Calculated properties

formula & symmetry & case & measured & functional & result \\
\hline
monoclinic VTi2Te4 & Cm & - & - & r2SCAN meta-GGA & 11 component of the elastic stiffness tensor in Voigt notation 95.3 GPa; 12 component of the elastic stiffness tensor in Voigt notation 29.1 GPa; 13 component of the elastic stiffness tensor in Voigt notation 21.6 GPa; 22 component of the elastic stiffness tensor in Voigt notation 82.4 GPa; 23 component of the elastic stiffness tensor in Voigt notation 36.5 GPa; 33 component of the elastic stiffness tensor in Voigt notation 104 GPa \\
Y2AlThN4H & I4/mcm & - & - & r2SCAN meta-GGA & magnetic moment per atom 0.0 μB/atom \\
tetragonal Sr4SbAsO & I4mm & Ni on the Sr site, site 4b, x/a = 0, y/b = 0.5, z/c = 0.16 & - & r2SCAN+rVV10 with HSE06 band edges & number of unpaired electrons per defect of charge 0 2; number of unpaired electrons per defect of charge -1 1; number of unpaired electrons per defect of charge -2 0.00 \\
tetragonal gallium arsenide & P4_2/mnm & - & GaAs (phase not stated): electron mass 0.067 m_e (Γ minimum); GaAs (zinc blende, F-43m): electron mass 0.067 m_e (literature value) & r2SCAN+rVV10 & ab-plane effective electron mass 0.20 mₑ; effective electron mass in the c direction 0.36 mₑ \\
NaCu2HfCl8 & P-1 & - & - & r2SCAN+U+rVV10 & modulus of the Cu atomic spin moment with SO coupling 0.32 μ_B \\
monoclinic Pd3Ca2Ge2 & C2/m & - & - & r2SCAN meta-GGA & Ca 3d contribution to N(EF) in states per eV per Ca atom 0.17; Pd 4d contribution to N(EF) in states per eV per Pd atom 0.16; Ge 4s contribution to N(EF) in states per eV per Ge atom 0.020; Ge 4p contribution to N(EF) in states per eV per Ge atom 0.38 \\
trigonal Al2AsSb(11-20) surface & P3m1 & t_film = 4.2 Å & - & HSE12 & CBM depth below vacuum 3.5 eV \\
trigonal TiHf2S6 & P-3m1 & - & - & HSE06+D3 & calculated minimum vertical band gap 1.403 eV \\